DFT results

Rb2LiAl3H12 in R-3m, No. 166 by DFT-r2SCAN → Rb-site Vzz 0.086 ×10²¹ V/m², electric field gradient asymmetry η at the rubidium nucleus 0.00, size of the Rb NMR quadrupolar coupling CQ 0.277 MHz, highest nuclear quadrupole resonance frequency of rubidium 0.139 MHz, Li-site Vzz -0.008 ×10²¹ V/m², electric field gradient asymmetry η at the lithium nucleus 0.00
LiMg2ReN4 in Pmn21, at 600 K by DFT-r2SCAN → frequency at 50% cumulative lattice thermal conductivity for 100 nm grains 89 cm^-1, frequency at 90% cumulative lattice thermal conductivity for 100 nm grains 236 cm^-1
Cu3GeO4 in Cm, No. 8 by DFT-r2SCAN → mean atomic volume 11.6 Å3/atom
saltonseaite (K3NaMnCl6) by r²SCAN+U+rVV10 → energy separation to the next valence band of the same spin 0.00 eV
HfIrIn5 in P4/mmm by HISS → near-Fermi-level density of states (DOS, window half-width ≈ 0.2 eV) 0.334 states/eV per atom, modulus of rigidity (Hill average) 38.19 GPa, isotropic Young's modulus in the Voigt–Reuss–Hill (VRH) scheme 102.2 GPa, elastic stiffness constant C11 177.8 GPa, elastic stiffness constant C12 57.47 GPa, elastic stiffness constant C13 79.13 GPa
Rh2IrPt2 in Immm, No. 71 by DFT-r2SCAN → elastic modulus c44 171 GPa, elastic modulus c55 105 GPa, elastic modulus c66 174 GPa
ScCo4Zn in F-43m, No. 216 by DFT-r2SCAN → E_form -0.16 eV/atom
HoIrSi3 in I4mm, No. 107 by DFT-r2SCAN → bare intraband plasma frequency ħω_p 4.25 eV, minimum unscreened ħω_p over polarizations 4.20 eV, position of the lowest plasmon resonance 18.98 eV, fraction of incident sunlight absorbed by an opaque specimen 44 %, visible transmittance T_vis at a film thickness of 10 nm 21 %, width of the energy range where the principal components of Re ε differ in sign 0.00 eV
Fm-3m PbF2(111) on F-43m InP(111)A, fit 3 by r²SCAN+rVV10 with HSE06 band edges → valence band offset (PbF2 relative to InP) -3.11 eV, conduction band offset (PbF2 relative to InP) 0.939 eV
BaCoIrAs2 in I-4m2, No. 119 by DFT-r2SCAN → DOS at the Fermi level 0.54 per eV per atom
Y6Ir2In in Immm, No. 71 by DFT-r2SCAN → ρ × λ (worst axis) 47.1 ×10⁻¹⁶ Ω m²
La2Zr2O5Te2 in I4/mmm by DFT-HSE06 → computed energy gap 1.73 eV
Ca3Ti2O7 in Cmc21, holes by r²SCAN + SOC (remark: The holes are so heavy that they may hop rather than move in bands, which the calculation assumes) → maximum PF/τ at 300 K 14 ×10¹⁰ W/(m K² s), maximum PF/τ at 600 K 17 ×10¹⁰ W/(m K² s)
Ba3V2O8(01-15) covered by Te(10-10) by r²SCAN+rVV10 with HSE06 band edges → valence band offset (Te relative to Ba3V2O8) 2.95 eV, conduction band offset (Te relative to Ba3V2O8) -1.98 eV
Ca3AlN3 in Cmcm, No. 63 by SevenNet-l3i5 (machine-learned potential) → E_form -0.97 eV/atom
LaGd2Mg3Pd2Au in Amm2, No. 38 by DFT-r2SCAN → electric field gradient asymmetry η at the lanthanum nucleus 0.87, Gd-site Vzz -4.34 ×10²¹ V/m², electric field gradient asymmetry η at the gadolinium nucleus 0.41
Si2BP in I-42d, (112) surface, ending in BP over Si, from the bulk band edges by DFT-r2SCAN → surface ionization energy 5.32 eV
Y2Ir3Si in P63/mmc by DFT-r2SCAN → ε″ (interband, 3 eV) 19, ε″ (interband, 5 eV) 8.2
Y3RuSi3 in Pnma by DFT-r2SCAN → unscreened plasma frequency 1.81 eV, rms band velocity at the Fermi level 2.42 ×10⁵ m/s, ρλ 39.6 ×10⁻¹⁶ Ω m², ωp,min 1.19 eV, maximum plasma frequency 2.45 eV, resistivity scaling figure of merit ρλ for the best axis 23.4 ×10⁻¹⁶ Ω m²
scheelite-type CaMoO4, Mn at the Mo position (Mn_Mo) by DFT-HSE06 (remark: further charges may be stable) → luminescence band width at 300 K for capture of an electron by the defect with charge 0 0.74 eV
PrAuIn in P-62m, No. 189 by DFT-r2SCAN → unscreened plasma frequency 3.07 eV, rms band velocity at the Fermi level 4.30 ×10⁵ m/s, ρλ 23.6 ×10⁻¹⁶ Ω m², ωp,min 2.22 eV, maximum plasma frequency 4.30 eV, resistivity scaling figure of merit ρλ for the best axis 12.6 ×10⁻¹⁶ Ω m²
Zr2Pd9Ga in P4/mmm, No. 123, Ta at the Zr position (Ta_Zr), 1 of 4 replaced by DFT-r2SCAN → substitution energy E_sub 1.37 eV
YIr4Ge6 in I-42m, No. 121 by DFT-r2SCAN → number of 4p electrons per germanium atom in filled states 2.7, band center ε_4p − EF of occupied Ge states -4.47 eV
MnGaSe3 in Pnma, at 600 K by DFT-r2SCAN → median group velocity of heat-carrying phonons along the direction of lowest thermal conductivity 1.7 km s⁻¹, median heat-carrier lifetime in the least thermally conductive direction 37 ps
RbAgLaCl5 in C2/c, No. 15 by r²SCAN+rVV10 → E_form -2.10 eV/atom
NaAc4Co3O12 in Im-3, No. 204 by r²SCAN+U → magnetic moment 0.20 μ_B/atom
2H-VSe2 in P63/mmc, No. 194 by r²SCAN+rVV10 → Pugh ratio (K/G) 1.72, longitudinal wave speed cL 3.65 km s⁻¹, transverse acoustic velocity 2.09 km s⁻¹, mean sound speed 2.32 km s⁻¹, Debye temperature θD 252 K, κ_min 0.58 W/m-K [measured: VSe2 (1T, charge density wave state, P-3m1): Debye temperature = 213 K (calorimetric, relaxation calorimetry)]
Ge6S3Se2Te in Cm, No. 8, Al at the Ge position (Al_Ge) (next to 4 S, 1 Se and 1 Te), 8.33% Al substitution by DFT-HSE06 → computed largest eigenvalue gap in the neighborhood of the Fermi level 0.492 eV, computed ε(lowest unoccupied) − ε(highest occupied) 0.000 eV
BaCaGa2 in Pnma by DFT-r2SCAN → CIELAB lightness L* 80, CIE 1976 a* coordinate -7, colour coordinate b* 9, C* (CIELAB color) 12
U3Pt3Sb4 in I-43d, No. 220, 121Sb Mössbauer resonance by DFT-r2SCAN → antimony nuclear quadrupole coupling e²Qq 7.75 mm/s, Sb-site Vzz -17.7 ×10²¹ V/m²
InGeTe in R-3m by Boltzmann equation in r²SCAN+rVV10 → mean phonon Γ/ω (r2SCAN, 300 K) 0.6 %
FeP2O7 in P21 by r²SCAN+U → minimum P–O interatomic distance 1.50 Å, minimum Fe–O interatomic distance 1.97 Å